DFT results

We ran DFT (LDA) on AuIn2 (Fm-3m) and found that its volume is 22.9 Å³/atom. When it is measured, the volume is 22.91 Å³/atom (diffraction).